Calculated properties

| crystal | space group | lab value | method | remark | result |
|---|---|---|---|---|---|
| Bi₂Ge₃Te₆ | #160 | - | r2SCAN+rVV10 | may be too low, without LO-TO splitting | highest phonon frequency ω_max 188 cm⁻¹ |
| Zr6Pt7Al16 | Fm-3m | - | r²SCAN | - | highest phonon frequency ω_max 411 cm⁻¹; average phonon frequency 221 cm⁻¹; Debye temperature ΘD based on the mean phonon frequency ⟨ω⟩ 424 K; width of the largest phonon bandgap 17 cm⁻¹; ZPE 41.1 meV per atom; heat capacity per unit mass at constant volume and 298 K 0.276 J/(g K) |
| zirconium ruthenium phosphide | #62 | Debye temperature 454 K (calorimetric, low-temperature specific heat) | r²SCAN | - | highest phonon frequency ω_max 396 cm⁻¹; average phonon frequency 218 cm⁻¹; Debye temperature ΘD based on the mean phonon frequency ⟨ω⟩ 417 K; width of the largest phonon bandgap 67 cm⁻¹; ZPE 40.5 meV per atom; heat capacity per unit mass at constant volume and 298 K 0.302 J/(g K) |
| MoAl₃ | #12 | - | r²SCAN | may be too low, without LO-TO splitting | highest phonon frequency ω_max 427 cm⁻¹ |
| SrMn₂(PO₄)₂ | #148 | - | r2SCAN+U | - | highest phonon frequency ω_max 1200 cm⁻¹; highest zone-centre LO frequency 1192 cm⁻¹; average phonon frequency 438 cm⁻¹; Debye temperature ΘD based on the mean phonon frequency ⟨ω⟩ 840 K; width of the largest phonon bandgap 311 cm⁻¹; ZPE 81.4 meV per atom |
| monoclinic lithium boron nitride | - | - | r²SCAN | - | highest phonon frequency ω_max 1822 cm⁻¹; highest zone-centre LO frequency 1820 cm⁻¹; average phonon frequency 503 cm⁻¹; Debye temperature ΘD based on the mean phonon frequency ⟨ω⟩ 964 K; width of the largest phonon bandgap 633 cm⁻¹; ZPE 93.5 meV per atom |